Calculated properties

Q: What does DFT (r2SCAN) give for KCaCoH6 (F-43m)?
A: The calculated band gap is 2.42 eV.

Task: estimate the hybrid DFT (HSE06) result for cubic Na3Sb (Fm-3m).
Answer: calculated band gap 1.14 eV
Measurements on Na3Sb (α, P63/mmc) find a band gap of 1.1 eV.

Task: estimate the PBE0 result for ordered Ga0.25Al0.75N (Cm).
Answer: calculated band gap 5.64 eV
Experimentally, Ga0.25Al0.75N (alloy, P63mc) has a band gap of 5.2 eV (film, doped, 295 K, photoluminescence).

Task: estimate the PW91+SOC result for cooperite (platinum monosulfide) (at 3 GPa).
Answer: calculated band gap 0.52 eV
Measurements on PtS (P42/mmc) at ambient pressure find a band gap of 0.64 eV (thermal gap).

Q: What does DD-r2SCANH give for colquiriite lithium calcium hexafluoroaluminate?
A: The calculated band gap is 14.21 eV.
In the lab, it shows a band gap of 12.65 eV (Li2ZrF6 type).

Q: What does hybrid DFT (HSE06) give for NaPa3O8 (C2/m)?
A: The calculated band gap is 4.70 eV.

Q: What does hybrid DFT (HSE06) give for gallium orthovanadate (GaVO4) (I-4)?
A: The calculated band gap is 5.02 eV.

Q: What does hybrid DFT (HSE06) give for RbMgAs (P213)?
A: The calculated band gap is 1.32 eV.

Q: What does DFT (PBE) give for NaHgSb (P63/mmc)?
A: The calculated band gap is 0.00 eV.

Q: What does hybrid DFT (HSE06) give for LuRhCl6 (P312)?
A: The calculated band gap is 3.43 eV.

Task: estimate the hybrid DFT (HSE06) result for γ-cuprous bromide.
Answer: calculated band gap 2.20 eV
As measured, it has a band gap of 3.05 eV (zinc blende, 298 K).

Task: estimate the DFT (r2SCAN) result for PtGa (P213) (on the lattice of PtAl).
Answer: calculated band gap 0.00 eV
As measured, unstrained PtGa (B20, P213) has a band gap of 0 eV (a metal, no gap).